Values from experiment

[lab-measured] SrMg2 (P63/mmc, 12 atoms per cell, diffraction): volume of the unit cell = 377 Å³
[lab-measured] FeSe2 (Pnnm, 6 atoms per cell, 198 K, diffraction): volume of the unit cell = 99 Å³
[lab-measured] ScSb (Fm-3m, 8 atoms per cell, 295 K, powder X-ray diffraction): volume of the unit cell = 198 Å³
[lab-measured] InAs (F-43m, Z = 4, diffraction): volume of the unit cell = 220 Å³
[lab-measured] Na2WO4 (spinel, Fd-3m, 56 atoms per cell): volume of the unit cell = 756 Å³
[lab-measured] DyCuSeO (P4/nmm, 8 atoms per cell, powder X-ray diffraction): volume of the unit cell = 131 Å³
[lab-measured] CuCrS2 (R3m, hexagonal axes, 12 atoms per cell): volume of the unit cell = 199 Å³
[lab-measured] Li3BN2 (P42/mnm, 12 atoms per cell, single crystal, 295 K, single-crystal X-ray diffraction): volume of the unit cell = 113 Å³
[lab-measured] Co21W2B6 (Cr23C6 type (tau), Fm-3m, Z = 4): volume of the unit cell = 1160 Å³
[lab-measured] Li2PrO3 (Cmmm, 12 atoms per cell, diffraction): volume of the unit cell = 149 Å³
[lab-measured] Ni(AsO3)2 (P-31m, 9 atoms per cell, neutron powder diffraction): volume of the unit cell = 87 Å³
[lab-measured] Na2LiP3H8O13 (P-1, Z = 2, diffraction): volume of the unit cell = 579 Å³
[lab-measured] Cd(OH)2 (C6 type (CdI2), P-3m1, 5 atoms per cell): volume of the unit cell = 49 Å³
[lab-measured] RbAuS2O8 (P-1, 12 atoms per cell, diffraction): volume of the unit cell = 174 Å³
[lab-measured] ZnP2O6 (Cc, 72 atoms per cell, 293 K, diffraction): volume of the unit cell = 948 Å³
[lab-measured] Mg24Lu5 (αMn type, I-43m, Z = 2): volume of the unit cell = 1400 Å³
[lab-measured] Er5Si4 (Pnma, 36 atoms per cell, diffraction): volume of the unit cell = 794 Å³
[lab-measured] C8H5ClN4 (P-1, 36 atoms per cell, 187 K, diffraction): volume of the unit cell = 413 Å³
[lab-measured] La4Si2S3O7 (I41/amd, 128 atoms per cell, diffraction): volume of the unit cell = 2100 Å³
[lab-measured] TmHSO5 (P21/c, 64 atoms per cell, 100 K, diffraction): volume of the unit cell = 686 Å³
[lab-measured] ZnS (6H, P63mc, Z = 6): volume of the unit cell = 237 Å³
[lab-measured] CuH15C6N2Cl3O (Pna21, Z = 4, 93 K, diffraction): volume of the unit cell = 1090 Å³
[lab-measured] CdIn2O4 (alloy, Fd-3m, 56 atoms per cell, combined neutron and X-ray Rietveld refinement): volume of the unit cell = 770 Å³
[lab-measured] C8H5N4NaO4 (P-1, 44 atoms per cell, 296 K, diffraction): volume of the unit cell = 521 Å³
[lab-measured] Cs2PtI6 (Fm-3m, 36 atoms per cell, powder): volume of the unit cell = 1470 Å³
[lab-measured] NiSbS (ullmannite, P213, 12 atoms per cell): volume of the unit cell = 209 Å³
[lab-measured] RbMnF3 (Pm-3m, 5 atoms per cell, 295 K, approximate value): volume of the unit cell = 76 Å³
[lab-measured] NiZr2 (tetragonal, I4/mcm, Z = 4, X-ray diffraction): volume of the unit cell = 219 Å³
[lab-measured] Ca3Cu2(ClO2)2 (I4/mmm, 22 atoms per cell, powder X-ray diffraction): volume of the unit cell = 318 Å³
[lab-measured] ErV2Al20 (CeCr2Al20-type cubic, Fd-3m, Z = 8, 293 K, powder XRD): volume of the unit cell = 3060 Å³
[lab-measured] HfTl4S4 (P-1, Z = 5, 296 K, diffraction): volume of the unit cell = 1180 Å³
[lab-measured] C6H13S (P-1, Z = 2, 296 K, diffraction): volume of the unit cell = 354 Å³